formula; symmetry; theory; remark; result; experiment
Ba2AlTe4; P21/m; r2SCAN with spin–orbit coupling; The undoped crystal's own electrons and holes change the coefficient by 10 μV/K or more up to 10²⁰ per cm³ at 300 K, up to 10²¹ at 600 K and up to 10²¹ at 900 K, and the second set's often at heavier doping and lower temperature too. Those values, of which some even have their sign reversed, hang on the overlap, and on giving electrons and holes the same relaxation time. r2SCAN can close a real gap. HSE06 gives these bands no gap; "undoped conductivity over relaxation time (third, 300 K) 0.18 ×10¹⁸ per Ω m s; undoped conductivity over relaxation time (third, 600 K) 0.18 ×10¹⁸ per Ω m s; undoped conductivity over relaxation time (third, 900 K) 0.19 ×10¹⁸ per Ω m s"; -
Ta₃VPt₄Al₄; P4̄3m; PET-OMat-S (machine-learned potential); -; energy of formation -0.65 eV per atom; -
YCoGa; Pnma; r2SCAN with spin–orbit coupling; -; "orbital moments (spins along a, Co) 0.068 μB; orbital moments (spins along b, Y) 0.000 μB; orbital moments (spins along b, Co) 0.070 μB"; -
Sm₂CoGe₂; C2/m; r2SCAN meta-GGA; -; "electrons per atom (filled shells, Sm 5d) 2.2; band centre from the Fermi level (filled shells, Sm 5d) -2.14 eV; electrons per atom (filled shells, Co 3d) 7.8; band centre from the Fermi level (filled shells, Co 3d) -2.05 eV; electrons per atom (filled shells, Ge 4s) 1.4; band centre from the Fermi level (filled shells, Ge 4s) -8.67 eV"; -
Cs₂CdGe₃Se₈; P2₁2₁2₁; HSE06 hybrid DFT; -; calculated band gap 2.65 eV; band gap = 2.49 eV (orthorhombic)
MnF2; Pbcn; r2SCAN+U; -; "gap slope with pressure -5.1 meV/GPa; calculated gap slope with log volume 0.40 eV; calculated least direct gap slope with log volume -0.14 eV; log moment slope with log volume 0.05; hydrostatic bulk modulus 79.2 GPa"; MnF2 (P42/mnm): bulk modulus = 88 GPa
UTeO5; Pbcm; r2SCAN+rVV10; -; "energy above hull 0.0 meV/atom; cohesive energy 5.64 eV/atom; density 7.61 g/cm³; formation energy with spin-orbit coupling -2.398 eV/atom"; density = 6.878 g/cm³ (schmitterite), formation enthalpy = -1605 kJ/mol, or -2.377 eV/atom (298.15 K, National Bureau of Standards evaluation of thermochemical measurements)
AuSn₂Bi; R3m; r2SCAN+rVV10; -; "reflectance (450 nm) 72 %; reflectance (550 nm) 75 %; reflectance (633 nm) 78 %; reflectance (650 nm) 78 %"; -